Calculated properties

Formula & Symmetry & System & Method & Remark & Result & expt. \\
\hline
Ag$_{5}$BiSe$_{4}$ & Immm & - & r²SCAN + spin-orbit coupling & The undoped crystal's own electrons and holes change the coefficient by 10 μV/K or more up to 10¹⁹ per cm³ at 300 K, up to 10²⁰ at 600 K and up to 10²⁰ at 900 K, and the second set's often at heavier doping and lower temperature too. Those values, of which some even have their sign reversed, hang on the gap, and on giving electrons and holes the same relaxation time. r2SCAN usually makes a gap too narrow. HSE06 gives these bands a gap of 0.43 eV & S (undoped, 300 K) -15 uV/K; S (undoped, 600 K) -6 uV/K; S (undoped, 900 K) -19 uV/K & - \\
Zr$_{3}$Fe$_{2}$Ir (110) & P4/mmm & 4.5 Å slab & PBEsol & doubtful & net magnetization 0.33 μB per atom & - \\
ordered In$_{0.5}$Al$_{0.5}$As & P3m1 & - & RPA@r²SCAN & - & E$_{form}$ -0.46 eV atom⁻¹ & - \\
SrNiIrO6 & P312 & - & HSE06 & - & computed minimum vertical gap between the valence and conduction bands 1.90 eV & - \\
Ag2Se & P212121 & - & r2SCAN & - & ε″ (interband, 0.5 eV) 4.2; ε″ (interband, 0.75 eV) 3.7; ε″ (interband, 1 eV) 3.5; ε″ (interband, 1.25 eV) 3.6; ε″ (interband, 1.5 eV) 3.8; ε″ (interband, 2 eV) 6.5 & - \\
holmium palladium germanide HoPd2Ge2 & I4/mmm & - & r2SCAN & - & reflectivity (450 nm) 40 %; reflectivity (550 nm) 45 %; reflectivity (633 nm) 56 %; reflectivity (650 nm) 56 % & - \\
MoPd$_{9}$Zn$_{2}$ & P4/mmm & - & r2SCAN & - & V$_{zz}$ at the Mo nucleus 2.58 ×10²¹ V/m²; EFG asymmetry parameter η at the Mo site 0.00; Mo NQCC (absolute value) 1.37 MHz; position of the highest-frequency peak in the molybdenum NQR spectrum 0.412 MHz; V$_{zz}$ at the Zn nucleus 0.32 ×10²¹ V/m²; EFG asymmetry parameter η at the Zn site 0.00 & - \\
CoGeO3 & C2/c & (010) surface, ending in 2 O over Co, from the bulk band edges & r²SCAN+U & - & surface ionization energy 6.34 eV & - \\
potassium hexafluoroosmate(V) & R$\bar{3}$ & - & r2SCAN & - & incompressibility 20 GPa & - \\
Cs2LiSmBr6 & Fm-3m & - & r²SCAN+rVV10 & - & V/N 33.7 Å³ per atom & - \\
CrVO4-type VPO4 & Cmcm & - & HSE06 & - & maximum magnetic moment on an individual atom 1.52 μB; saturation magnetization 0.00 T; E(lowest non-FM order) − E(FM) -21 meV per magnetic atom & ordered moment 0.8 μB (for V, at 2 K, by neutron diffraction, on a powder) \\
InSe$_{3}$ & P1 & - & r²SCAN + spin-orbit coupling & The undoped crystal's own electrons and holes change the coefficient by 10 μV/K or more up to 10¹⁹ per cm³ at 900 K, and the second set's often at heavier doping and lower temperature too. Those values, of which some even have their sign reversed, hang on the gap, and on giving electrons and holes the same relaxation time. r2SCAN usually makes a gap too narrow. HSE06 gives these bands a gap of 1.40 eV & S (undoped, 600 K) -470 uV/K; S (undoped, 900 K) -326 uV/K & - \\